Calculated properties

Compound	Symmetry	Case	experimental value	Theory	Remark	Theoretical electronic band gap [eV]
cubic Mg₃ZnSe₄	No. 215	at a pressure of 10 GPa	-	HSE06	-	3.83
CaO	-	-	band gap = 7.0 eV	r²SCAN+U	-	4.20
rhombohedral Ba₄SSe₃	No. 166	-	-	HISS	-	3.16
tetragonal HfCuSi₂	No. 129	(001)-plane biaxial strain: +1.2%	-	MGGAC	-	0.00
langasite-type Sr₃Ga₃TaSi₂O₁₄	-	-	-	r²SCAN+D4	-	4.74
tetragonal La₂Sc₄Ge₃O₂	No. 139	(101)-oriented surface, slab thickness = 8.4 Å	-	r²SCAN	doubtful: the gap is so narrow that the bands may be crossed or inverted	0.03
V2O3	P-1	-	V2O3 (monoclinic, antiferromagnetic insulator, C2/c): band gap = 0.75 eV (single crystal, optical conductivity)	HSE06	-	2.53
V4HfSiN2	P-6m2	-	-	HSE12s	-	0.00
orthorhombic Ni₂ZrGe	No. 63	-	-	HSE06	-	0.00
orthorhombic SrBi₂Se₄	No. 62	-	-	HSE06 with spin-orbit coupling	-	1.09
tetragonal RhPd₂In₃	No. 123	-	-	HSE06	-	0.00
trigonal GdCu₁₈In₉Ga₈O₃₆	No. 156	-	-	HSE06	-	1.94
Ca2AlSi	Amm2	(010) surface, 15.5 Å film	-	r²SCAN+D3(BJ)-ATM	-	0.00
Lu3Ir3Ga8	Immm	-	-	r²SCAN	-	0.00
tetragonal RbK₄CuO₂Se	No. 123	-	-	r²SCAN	-	1.45
InN	-	[11̄00]–[112̄0] shear strain: +2.25%	unstrained InN (wurtzite, P63mc): band gap = 0.7 eV (298 K, approximate)	PBEsol	-	0.00